Computed values

| Crystal | Symmetry | Case | measured | Functional | Remark | Result |
|---|---|---|---|---|---|---|
| RbAlTiO4 | Cm | - | - | DFT-r2SCAN | - | formation energy -3.05 eV atom⁻¹ |
| B2CSe | R3m | freestanding sheet, 4 ML | - | rev-vdW-DF2 | - | average distance from each atom to its closest neighbor 1.745 Å; distance between the outermost atomic planes 20.61 Å; average spacing between adjacent layers 5.931 Å |
| KTaS3 | Cmc21 | - | - | DFT-r2SCAN | - | density ρ 4.11 g/cc; atomisation energy per atom 4.83 eV atom⁻¹ |
| tetragonal rutile SnO2 | - | pressure: 8 GPa | SnO2 (rutile, P42/mnm) at ambient pressure: band gap = 3.7 eV (0 K) | LAK | - | calculated electronic band gap 2.36 eV |
| K2Se2 | P-62m | - | - | r²SCAN+rVV10 | - | density ρ 2.90 g/cc; energy relative to the most stable decomposition products -19 meV per atom; atomisation energy per atom 2.92 eV atom⁻¹ |
| Rh Σ5(310) grain boundary co-doped with B and Zr | - | - | - | DFT-PBE | - | grain boundary energy (GBE) -0.064 J m⁻²; solute segregation energy ΔE_seg -1.06 eV per solute; E_seg (weakest-bound solute) -0.707 eV; excess volume per GB area ΔV/A 1.23 Å |
| Ho3W2B10 | C2/m | - | - | DFT-PBE | 4f moments left out | net spin moment 0.00 μ_B/atom |
| Ba2AlGaSi2H2 | Cm | - | - | DFT-PBEsol | - | density ρ 4.439 g/cc; lattice constant a 12.56 Å; unit cell dimension b 4.276 Å; cell length c 7.404 Å; β angle of the conventional unit cell 126.1 degrees; average nearest-neighbor distance for aluminum atoms 1.742 Å |
| hcp Mg | P6_3/mmc | - | volume = 23.24 Å³/atom (diffraction) | DFT (LDA) | - | average volume per atom 21.6 Å3/atom |
| ScFe6Be6 | Immm | - | - | DFT-r2SCAN | - | calculated electronic band gap 0.00 eV |
| c-BN | - | biaxially strained by -2% in the (110) plane | - | GFN1-xTB (tight binding) | - | electron effective mass m* 0.85 m₀ |
| HfSnCl6 | P312 | - | - | DFT-HSE06 | - | calculated smallest direct band-gap energy Eg,dir 4.24 eV |
| TiAl | P-6m2 | - | TiAl (phase not stated): resistivity = 48.5 μΩ cm (fused sample) | DFT-r2SCAN | - | ρ(300 K) 44.6 μΩ-cm |
| Al Σ5(310) grain boundary co-doped with Mg and Pd | - | - | - | DFT-PBE | - | grain boundary energy (GBE) -0.191 J m⁻²; interfacial separation energy 1.93 J m⁻²; solute segregation energy ΔE_seg -0.524 eV per solute; E_seg (weakest-bound solute) -0.556 eV |
| Hg2S | Pn-3m | - | - | DFT-r2SCAN | doubtful | electronic DOS in a window of about ±0.2 eV centered on the Fermi energy 0.701 states/eV per atom |
| LiMnAs | P4/nmm | - | density = 4.02 g/cm³ (LiMnP type, measured density) | DFT-PBE | - | density ρ 4.32 g/cc; energy relative to the most stable decomposition products -4 meV per atom; atomisation energy per atom 3.27 eV atom⁻¹ |
| LaAl2As2 | P-3m1 | - | - | DFT-PBE | doubtful: it includes the strain energy of another functional's geometry | formation energy -0.56 eV atom⁻¹ |
| Al4P3As | P-4m2 | with the lattice vectors of Ga4P3As | - | DFT-PBEsol | - | static relative permittivity 10.7 |
| AgAlS2 | P3m1 | - | AgAlS2 (I-42d): band gap = 3.13 eV (single crystal, room-temperature gap) | DFT-HSE06 | - | calculated smallest direct band-gap energy Eg,dir 2.97 eV |
| ilmenite AgSbO3 | R-3 | - | AgSbO3 (Fd-3m): band gap = 2.3 eV (powder, spectroscopic ellipsometry) | DFT-HSE06 | - | calculated smallest direct band-gap energy Eg,dir 1.85 eV |
| CdMn3Te4 | P-3m1 | - | - | SevenNet-0 (machine-learned potential) | not the ground state | average volume per atom 24.8 Å3/atom |
| Sr2GaGeP | P21/m | - | - | r²SCAN+rVV10 | - | frequency of the softest optical mode at the Brillouin-zone center 60 1/cm; highest Γ-point phonon frequency including LO–TO splitting 390 1/cm |
| Si6IBr | P2/m | - | - | r²SCAN+D4 | - | minimum energy spacing between the highest and second-highest valence bands near the band edge 0.04 eV; lowest hole effective mass in any crystal direction 0.22 m₀; effective hole mass mh* along the direction of largest mass 3.55 m₀; splitting between the top two valence bands at the VBM 0.11 eV; average in-plane hole effective mass 0.37 m₀; energy separation between the CBM and the opposite-spin conduction band edge 0.00 eV |
| Sr2Mn2O5 | Pbam | - | - | r²SCAN+U+rVV10 | - | formation energy -2.63 eV atom⁻¹ |
| CaMn4Al8 | I4/mmm | - | - | DFT-r2SCAN | - | density ρ 3.86 g/cc; energy relative to the most stable decomposition products 17 meV per atom; atomisation energy per atom 3.65 eV atom⁻¹; density of states at the Fermi energy 0.44 per eV per atom |
| TiSe2 | - | sheet | - | DFT-r2SCAN | - | electronic DOS in a window of about ±0.2 eV centered on the Fermi energy 0.247 states/eV per atom |
| CdCl2 | Pnnm | (110) surface, against: Si | - | band alignment (HSE06, as a correction to r²SCAN+rVV10) | - | HSE06 electron injection barrier from Si -0.51 eV; HSE06 hole injection barrier from silicon 3.47 eV; min(CBO, VBO) vs. Si (HSE06) -0.51 eV |
| monoclinic Ga2S3 | - | - | band gap = 3.2 eV | DFT-HSE06 | - | calculated smallest direct band-gap energy Eg,dir 2.98 eV |
| SrZrN2 | P4/nmm | - | - | DFT-r2SCAN | - | splitting between the top two valence bands at the VBM 0.00 eV; smallest vertical gap to the next band up among states near the conduction band edge 0.89 eV; minimum energy spacing between the highest and second-highest valence bands near the band edge 0.00 eV; energy separation between the CBM and the opposite-spin conduction band edge 0.00 eV; absolute VBM offset between spin channels 0.00 eV |
| K2Lu2HfO6 | C2/m | - | - | r²SCAN+rVV10 | - | average volume per atom 15.9 Å3/atom |
| ScB5N6 | P-6m2 | - | - | PBE+D3(BJ) | - | average volume per atom 10.2 Å3/atom |
| Ca2ScPt5B2 | P4/mbm | - | - | DFT-r2SCAN | - | calculated electronic band gap 0.00 eV |